| Crystal | Symmetry | System | measured | Theory | Volume [Å³/atom] |
|---|---|---|---|---|---|
| Ba3Bi2P4 | C2/c | - | - | DFT (PBEsol) | 31.3 |
| Ba2Tl2O5 | Ima2 | - | Ba2Tl2O5 (Pnma): volume 18.17 Å³/atom (diffraction) | r2SCAN meta-GGA | 18.2 |
| MnFeGe | Pmmn | 6 GPa | - | DFT (PBEsol) | 12.2 |
| AuIn2 | I4/mcm | - | AuIn2 (Fm-3m): volume 22.91 Å³/atom (diffraction) | DFT (PBEsol) | 21.6 |
| AgSbO3 | R-3c | - | AgSbO3 (Fd-3m): volume 13.44 Å³/atom (298 K, diffraction) | HSE06 hybrid DFT | 11.8 |
| MoSnO2 | P3m1 | - | - | DFT-LDA | 12.9 |
| Bi5As4Te | Immm | - | - | r2SCAN meta-GGA | 28.4 |
| Ba2AgAuO4 | C2/m | - | - | SevenNet-l3i5 (machine-learned potential) | 18.8 |